Simulation summary

Q: What does DFT-r2SCAN give for Pt₆Y₂Si (C2/m, #12)?
A: The abs. cross section per particle volume (small sphere in water, 400–700 nm) is 14 μm²/μm³ and the abs. cross section per particle volume (small sphere in water, 700–1350 nm) is 4.4 μm²/μm³.

Q: What does DFT-HSE06 give for AlCdCuTe₃ (C222₁, #20)?
A: The V/N is 30.1 Å^3/atom.

Task: estimate the DFT-PBEsol result for GaYBa₂Te₅ (Cmc2₁, #36).
Answer: V/N 34.2 Å^3/atom
In the lab, it shows a volume of 34.73 Å³/atom (153 K, diffraction).

Task: estimate the DFT-r2SCAN result for RuCo₇ (Fm-3m, #225).
Answer: mean Bader charge on cobalt atoms 0.06 e and mean Bader charge on ruthenium atoms -0.39 e

Q: What does DFT-r2SCAN give for PdAgF₄ (C2/m, #12)?
A: The net spin moment is 0.00 μB/atom.

Task: estimate the r²SCAN+rVV10 result for BaBi3Sb (P-1).
Answer: absolute value of eQV_zz/h at the antimony nucleus 507 MHz and highest pure quadrupole resonance frequency of antimony 149 MHz

Task: estimate the DFT-r2SCAN result for LaPd2Au3 (P6/mmm) (remark: metallic, and in good metals electrons carry most of the heat).
Answer: K/G 2.92, longitudinal sound velocity v_L 3.83 km s⁻¹, shear sound velocity 1.86 km s⁻¹, average sound velocity 2.09 km s⁻¹, Debye temperature 229 K and minimal lattice thermal conductivity (k_min) 0.57 W m⁻¹ K⁻¹

Task: estimate the r²SCAN+D3(BJ)-ATM result for ZB InP (uniaxial [110] strain of +1.6%).
Answer: calculated band gap 1.00 eV
Measurements on unstrained InP (cubic (-43m), F-43m) find a band gap of 1.35 eV.

Task: estimate the DFT-r2SCAN result for GaBiBa₂O₆ (Fm-3m, #225).
Answer: K/G 1.69, longitudinal sound velocity v_L 5.62 km s⁻¹, shear sound velocity 3.23 km s⁻¹, average sound velocity 3.59 km s⁻¹, Debye temperature 444 K and minimal lattice thermal conductivity (k_min) 1.2 W m⁻¹ K⁻¹

Task: estimate the r²SCAN+rVV10 result for C₁₁H₂₀Cl₂GeN₂ (Cc, #9).
Answer: m_e* 5.50 m₀

Task: estimate the r²SCAN+rVV10 result for ScCuSrTeSe₂ (Cmcm, #63).
Answer: Sr-site V_zz -2.46 ×10²¹ V/m², EFG asymmetry parameter η at the Sr site 0.76, absolute value of eQV_zz/h at the strontium nucleus 18.1 MHz, highest pure quadrupole resonance frequency of strontium 2.87 MHz, Cu-site V_zz 1.67 ×10²¹ V/m² and EFG asymmetry parameter η at the Cu site 0.32

Q: What does r²SCAN+rVV10 give for Au3Sn2Bi2 (C2/m)?
A: The density of states at the Fermi level is 0.35 per eV per atom.

Task: estimate the DFT-HSE06 result for Pb on Bi's site in BiO(IO3) (Pca21).
Answer: E(1+/1−) - E_VBM 1.04 eV and E_CBM - E(1+/1−) 2.51 eV

Task: estimate the DFT-HSE06 result for AlHgCl₄ (P-1, #2).
Answer: calculated band gap 3.84 eV

Task: estimate the DFT-r2SCAN result for RhNiNb₂ (I4/mmm, #139).
Answer: R(450 nm) 57 %, R(550 nm) 67 %, R(633 nm) 69 % and R(650 nm) 69 %

Q: What does r²SCAN+rVV10 give for C₅H₈O₅Zn (P2₁/c, #14)?
A: The hole effective mass at 17 degrees from the crystallographic c direction is 9.0 m₀, the m_h* (∥ b) is 11 m₀ and the hole mass 17° off the bc-plane normal is 16 m₀.